{"formula": "La₂Pd₃NiAl₂", "sg": "P3m1", "xc": "r2SCAN meta-GGA", "length of lattice vector a [Å]": 4.354, "unit cell dimension c [Å]": 9.892, "ρ [g/cc]": 7.255, "nearest-neighbor distance averaged over all atoms [Å]": 2.667}
{"formula": "AlB2-type niobium diboride", "xc": "r2SCAN meta-GGA", "wavenumber shift per unit pressure of the highest-lying mode [cm-1/GPa]": 3.9, "Grüneisen constant of the highest-frequency vibration": 1.43, "γ_min for phonon modes with ω ≥ 50 cm-1": 1.32, "bulk modulus of elasticity [GPa]": 295}
{"formula": "CaSe", "sg": "P63/mmc", "case": "temperature: 300", "xc": "Boltzmann equation in PET-MAD, on a structure that the potential relaxed and DFT didn't", "directionally averaged lattice contribution to the thermal conductivity at 300 K (MLFF + BTE) [W/m-K]": 7.42, "lattice contribution to the thermal conductivity at 300 K, maximum over all directions (Boltzmann transport, machine-learnt potential) [W/m-K]": 8.52, "lowest principal lattice thermal conductivity (LTC) at 300 K from a phonon BTE calculation with a machine learning potential (MLP) [W/m-K]": 6.86, "κ_L anisotropy (max/min) at 300 K from the phonon BTE with an ML potential": 1.24, "isotopically pure mean κ_L at 300 K (MLIP, BTE) [W/m-K]": 7.83, "avg. phonon linewidth/frequency (300 K, BTE, ML potential) [%]": 1.28}
{"formula": "AgSiBO₄", "sg": "I-4", "xc": "r2SCAN meta-GGA", "remark": "signs depend on the cell's orientation", "piezoelectric charge constant (d14) [pC/N]": -0.2, "piezoelectric charge constant (d15) [pC/N]": -1.0, "piezoelectric charge constant (d31) [pC/N]": 0.5, "piezoelectric charge constant (d36) [pC/N]": -4.7}
{"formula": "BiPdTeO6", "sg": "P-31c", "xc": "r2SCAN shifted to the HSE06 gap", "calculated onset energy in excess of the band gap E_g [eV]": 0.22, "energy at which direct absorption first reaches 10 per micrometre [eV]": 2.00, "α_direct at λ = 589 nm [per μm]": 39, "ideal solar conversion efficiency of a 0.5 micron thick PV cell without phonon-assisted absorption [%]": 20.9}
{"formula": "SnGe3S4", "sg": "Pmmm", "xc": "DFT (PBEsol)", "cell volume per atom [A^3/atom]": 20}
{"formula": "ScVRu2", "sg": "Fm-3m", "xc": "r2SCAN meta-GGA", "⟨V_Bader⟩(Sc) [Å³]": 9.1, "⟨V_Bader⟩(V) [Å³]": 10.3, "⟨V_Bader⟩(Ru) [Å³]": 19.5}
{"formula": "Cu2CdSiS4", "sg": "I-42m", "xc": "r2SCAN+rVV10", "cell volume per atom [A^3/atom]": 19, "experimental value": "Cu2CdSiS4 (Pmn21): volume 19.24 Å³/atom (diffraction)"}
{"formula": "Sc6Rh5Si", "sg": "Cmmm", "xc": "r2SCAN meta-GGA", "cell volume per atom [A^3/atom]": 17}
{"formula": "Sr₄GaSn₃", "sg": "Pmm2", "xc": "r2SCAN meta-GGA", "formation enthalpy [eV atom⁻¹]": -0.7}
{"formula": "La₂Zn₂O₅", "sg": "Pnma", "xc": "r2SCAN shifted to the HSE06 gap", "refractive index along the a axis at 589 nm": 2.04, "refractive index at 589 nm for light polarized along b": 2.08, "refractive index for 589 nm light polarised parallel to the c-axis": 2.06}
{"formula": "NiSi(BO₃)₂", "sg": "R-3", "case": "evaluated at temperature T = 300 K", "xc": "r2SCAN+U", "Λ_median of heat-carrying phonons [nm]": 57, "v_median of heat-carrying phonons [km s⁻¹]": 5.3, "median relaxation time τ of the heat carriers [ps]": 9.7}